Simulation summary

Measurements on unstrained ZrSiO4 (body-centred tetragonal, I41/amd) find a band gap of 6.5 eV (approximate experimental value). With HSE06, we obtain for zircon (ZrSiO<sub>4</sub>) (-1% (110) biaxial strain) a calculated band gap of 6.54 eV.
Calculations on Bi<sub>4</sub>Au<sub>3</sub>La<sub>3</sub> (I-43d, #220) with HSE06 yield a calculated band gap of 0.77 eV.
With HSE06, we obtain for Tb<sub>3</sub>SiBr<sub>3</sub> (I4<sub>1</sub>32, #214) (remark: 4f levels left out) a calculated band gap of 0.00 eV.
In experiments on unstrained BaMoO4 (scheelite, I41/a), the optical gap is 4.5 eV (powder, ball-milled 5 h at 500 rpm, crystallite size 24 nm, UV-Vis absorption). With HSE06, we obtain for scheelite-type BaMoO4 (I41/a) (+2.4% uniaxial strain along [100]) a calculated band gap of 5.55 eV.
In the lab, CH4N2O (P-421m) at ambient pressure shows an optical gap of 6.18 eV (optical data). With HSE06+D3, we obtain for urea (CH<sub>4</sub>N<sub>2</sub>O) (at p = 6 GPa) a calculated band gap of 6.99 eV.
With HSE06, we obtain for Nb<sub>4</sub>Zr<sub>3</sub>N<sub>8</sub> (Cm, #8) a calculated band gap of 0.33 eV.
In experiments on Zr3N4 (Pnma), the band gap is 1.8 eV (optical absorption). Calculations on o-zirconium(IV) nitride with HSE06 yield a calculated band gap of 0.64 eV.
Calculations on Ag<sub>5</sub>AsO<sub>4</sub>Se (P4/nmm, #129) with HSE06 yield a calculated band gap of 1.11 eV.
Calculations on BiLa<sub>4</sub>AsPTe (P2/m, #10) with HSE12s yield a calculated band gap of 0.00 eV.
Calculations on GaSrCaSi (Amm2, #38) with HSE03 yield a calculated band gap of 0.00 eV.
With HSE06, we obtain for InAu<sub>5</sub>Sr (I-4m2, #119) a calculated band gap of 0.00 eV.
With HSE06, we obtain for U<sub>2</sub>MnK<sub>2</sub>Se<sub>6</sub> (C2/m, #12) a calculated band gap of 1.87 eV.
With HSE06, we obtain for ZnMgTeSe (I2<sub>1</sub>2<sub>1</sub>2<sub>1</sub>, #24) a calculated band gap of 2.43 eV.
With HSE06, we obtain for K3Ca2NbO6 (C2/m) a calculated band gap of 5.23 eV.
With HSE06, we obtain for MoNa<sub>2</sub>CsF<sub>6</sub> (P2<sub>1</sub>/c, #14) a calculated band gap of 3.86 eV.
Calculations on Ta<sub>2</sub>BaAs<sub>2</sub>O<sub>11</sub> (R-3m, #166) with GW (G0W0@HSE06) yield a calculated band gap of 5.25 eV.
With HSE06, we obtain for CaRe<sub>3</sub>(OH)<sub>3</sub>S<sub>4</sub>·3H<sub>2</sub>O (P-3, #147) a calculated band gap of 3.46 eV.
Calculations on RbCsCO<sub>3</sub> (C2/c, #15) with HSE06 yield a calculated band gap of 5.52 eV.
With r2SCAN0, we obtain for Ir<sub>2</sub>SbAsSe<sub>2</sub> (P2<sub>1</sub>, #4) a calculated band gap of 2.56 eV.
Calculations on Hf<sub>2</sub>Se<sub>3</sub> (P2<sub>1</sub>/m, #11) with HSE06 yield a calculated band gap of 0.00 eV.
Calculations on NiErGe<sub>2</sub> (Cmcm, #63) with r²SCAN (remark: 4f levels left out) yield a calculated band gap of 0.00 eV.
Calculations on Cs<sub>2</sub>TiF<sub>6</sub> (cesium hexafluorotitanate) (P-3m1, #164) with r²SCAN yield a calculated band gap of 5.56 eV.
Calculations on ZrVSe2Te2 (P2/m) with revTPSS yield a calculated band gap of 0.00 eV.
With HSE12s, we obtain for a (100) slab of Cu<sub>4</sub>Ag (P4/nmm, #129) (10.8-Å-thick slab) a calculated band gap of 0.00 eV.
With AM05, we obtain for Mn<sub>2</sub>Y<sub>4</sub>Zn<sub>3</sub>Mg<sub>3</sub> (I4/mmm, #139) a calculated band gap of 0.00 eV.
Calculations on VRbCs<sub>2</sub>OF<sub>5</sub> (I4mm, #107) with HSE06 yield a calculated band gap of 4.16 eV.
With r2SCAN+rVV10, we obtain for NpIn<sub>2</sub>TlI<sub>6</sub> (R3, #146) a calculated band gap of 1.78 eV.
Measurements on unstrained B2O3 (α, hexagonal, P3121) find a band gap of 9.0 eV. Calculations on boron trioxide-I (+3% axial strain along [0001] at fixed cross-section) with HSE06@PBE yield a calculated band gap of 8.46 eV.
Calculations on Cu2Mn4WTe8 (P-42m) with r2SCAN+rVV10 yield a calculated band gap of 0.91 eV.
With r2SCAN50, we obtain for Ti<sub>3</sub>ZnLi<sub>2</sub>O<sub>8</sub> (P2<sub>1</sub>3, #198) (+1.6% (001) biaxial strain) a calculated band gap of 8.44 eV.
Calculations on CaIrF6 (C2/m) with HSE06 yield a calculated band gap of 2.15 eV.
Calculations on Pb3SeTe2 (P-3m1) with DSH yield a calculated band gap of 0.91 eV.